| Crystal | Space group | Theory | Luminescence energy of divalent manganese [eV] |
|---|---|---|---|
| orthorhombic TlMgAsO4·6H2O | Pmn21 | a hybrid's calculation of manganese's light (HSE06 ΔSCF on r2SCAN+U's structure, scaled to measurement) | 1.698 |
| cubic ZnLi2F4 | Fd-3m | a hybrid's calculation of manganese's light (HSE06 ΔSCF on r2SCAN+U's structure, scaled to measurement) | 2.52 |
| orthorhombic Ga2CaO4 | Pna21 | a hybrid's calculation of manganese's light (HSE06 ΔSCF on r2SCAN+U's structure, scaled to measurement) | 2.18 |
| Ca(OH)Cl | P63mc | a hybrid's calculation of manganese's light (HSE06 ΔSCF on r2SCAN+U's structure, scaled to measurement) | 2.033 |
| smithsonite (ZnCO3) | R-3c | a hybrid's calculation of manganese's light (HSE06 ΔSCF on r2SCAN+U's structure, scaled to measurement) | 1.94 |